Calculated properties

Nb1 Pd1 Rb2 S4 (Fddd) / r2SCAN+rVV10 / formation energy relative to the convex hull: 85 meV/atom / cohesive energy: 4.30 eV atom⁻¹ / calculated density: 3.79 g/cc
Ba2 S4 Sn1 Sr1 (Imma), CB electrons / r2SCAN with spin–orbit coupling / max. power factor/τ (Seebeck magnitude ≥ 100 μV/K, T = 300 K): 3.8 ×10¹⁰ W/(m K² s) / max. power factor/τ (Seebeck magnitude ≥ 100 μV/K, T = 600 K): 26 ×10¹⁰ W/(m K² s)
Fe1 Sc2 Zr1 (Imm2) / r2SCAN with spin–orbit coupling / MAE/V: 0.23 MJ/m³ / MAE: 0.12 meV per magnetic atom
B4 Bi1 H3 O9 (P-1) / r2SCAN+rVV10 / heat of formation: -2.05 eV atom⁻¹
Ag1 S12 Ti6 (C2/m) / DFT-r2SCAN / maximum ρλ over the transport axes: 95.7 ×10⁻¹⁶ Ω m²
Ba4 N4 Ti1 (P-1), C_N defect, chemical potentials from equilibrium with the compound's decomposition products, position 2i, (x, y, z) = (0.08, 0.64, 0.14) / r2SCAN with HSE06 band edges / E_form at the VBM (q = +1): 3.98 eV / E_form at the VBM (q = 0): 4.54 eV / E_form at the VBM (q = -1): 5.52 eV
huntite-type dysprosium aluminum borate, temperature: 300 K / DFT-r2SCAN / phonon frequency below which 50% of the heat is carried: 107 cm^-1 / phonon frequency below which 90% of the heat is carried: 293 cm^-1
KTa0.5Nb0.5O3/BaTiO3 on La0.5Bi0.5ScO3(001) / a dielectric-dependent hybrid with spin–orbit coupling (remark: this method failed a lab check: barrier for electrons) / band offset CBM(BaTiO3) − CBM(KTa0.5Nb0.5O3): 0.107 eV
Al1 Ba1 F6 Na1 (Pna2_1) / DFT-r2SCAN / splitting of the top two valence bands: 0.00 eV
Sn3Sb4 (P-43m) / r2SCAN+rVV10 / bulk modulus B_0: 35 GPa
Cu1 Ga3 O6 (Cm) / DFT-r2SCAN / calculated density: 5.87 g/cc / decomposition energy (negative if stable): 42 meV/atom / cohesive energy: 4.62 eV atom⁻¹
magnesium orthogermanate (Fddd), V_Mg^0 defect, 28 atoms/cell / PBEsol+D3(BJ) / total magnetic moment per cell: 2 Bohr magnetons / maximum site-projected spin moment: 0.233 Bohr magnetons
PtGeS (Pca21) / DFT-r2SCAN (remark: without LO-TO splitting) / highest Γ-point phonon frequency: 364 cm^-1
Co4 Pd1 Zr1 (F-43m) / r2SCAN with spin–orbit coupling / zirconium orbital moment m_orb for S ∥ a: -0.013 Bohr magnetons / cobalt orbital moment m_orb for S ∥ a: 0.082 Bohr magnetons / palladium orbital moment m_orb for S ∥ a: 0.018 Bohr magnetons
zinc hydrogen sulfate (P2_1/c), CB electrons / HSE06 with spin–orbit coupling / S (300 K, doping 1e+18 cm⁻³): -415 uV/K / S (300 K, doping 1e+19 cm⁻³): -224 uV/K / S (300 K, doping 1e+20 cm⁻³): -74 uV/K
(10-10)-oriented In1 Ni1 Y1 surface (P-62m), 19.1 Å slab / DFT-HSE06 (remark: doubtful: it includes the strain energy of another functional's geometry) / surface energy: 1.46 J/m^2
demicheleite-(I) (bismuth sulfoiodide) (Pnma), based on the r²SCAN-rVV10 crystal structure / TASK / calculated smallest valence-to-conduction band separation at the same k-point: 2.69 eV [experimental value: smallest direct gap 1.63 eV (room-temperature photoluminescence peak)]
Br2 I2 Mn1 Na2 (Cmmm) / r2SCAN+U+rVV10 / closest Mn–Br contact distance: 2.75 angstrom / closest Mn–I contact distance: 2.92 angstrom / closest Na–Br contact distance: 2.95 angstrom
Zr3TiZn4 (P4/mmm), (110) surface / DFT-r2SCAN / vacuum work function: 4.13 eV
Mn3 Pt2 Rh3 (Cmmm) / DFT-r2SCAN / Mn 3d projected DOS at the Fermi level (states/eV per Mn atom): 0.33 / Rh 4d projected DOS at the Fermi level (states/eV per Rh atom): 0.95 / Pt 5d projected DOS at the Fermi level (states/eV per Pt atom): 0.44
BaCdF4 (Cmc21) / DFT-r2SCAN / m_e*: 0.60 m₀
ordered InSe0.5S0.5 (Pmn2_1) / r2SCAN+D3(BJ) / volume: 25.2 Å^3/atom
Mn4 Rh1 Ta1 (F-43m) / DFT-r2SCAN / magnetic moment per atom: 0.00 Bohr magnetons per atom
Sc1 Zn3 (Fm-3m) / BEEF-vdW / volume: 16.5 Å^3/atom